LaPtGe (I41md): calculated and measured properties

### Lattice constant a
| source | value | notes |
|---|---|---|
| measured | 4.265 Å | tetragonal, non-centrosymmetric ordered alpha-ThSi2 type, 300 K, synchrotron powder XRD |
| DFT (PBE) | 4.303 Å | calculated |
| r2SCAN meta-GGA | 4.29 Å | calculated |
| DFT (PBEsol) | 4.245 Å | calculated |

### Band gap
| source | value | notes |
|---|---|---|
| measured | 0 eV | tI12 (LaPtSi type), a metal, no gap |
| WC | 0.00 eV | calculated |
| SCAN+rVV10 | 0.00 eV | calculated |
| DFT (PBEsol) | 0.00 eV | calculated |
| r2SCAN+SOC | 0.00 eV | calculated |
| r2SCAN+rVV10 | 0.00 eV | calculated |
| HSE06 hybrid DFT | 0.00 eV | calculated |
| TPSS | 0.00 eV | calculated |
| r2SCAN meta-GGA | 0.00 eV | calculated |
| revTPSS | 0.00 eV | calculated |
| AM05 | 0.00 eV | calculated |
| vdW-DF-cx | 0.00 eV | calculated |
| DFT (PBE) | 0.00 eV | calculated |

### Superconducting temperature
| source | value | notes |
|---|---|---|
| measured | 3.53 K | tI12 (LaPtSi type) |
| measured | 3.4 K | - |
| measured | 2.9 K | by heat capacity, on a polycrystal |
| PBEsol with spin–orbit coupling, by McMillan's formula | 4.5 K | calculated |
| r2SCAN, by McMillan's formula | 6 K | calculated |
| r2SCAN, by Allen and Dynes formula | 6.3 K | calculated |
| PBEsol with spin–orbit coupling | 4.3 K | calculated |
| r2SCAN meta-GGA | 5.8 K | calculated |
| PBEsol with spin–orbit coupling, by Allen and Dynes formula | 4.7 K | calculated |
| anisotropic Eliashberg theory in r2SCAN | 6.6 K | calculated |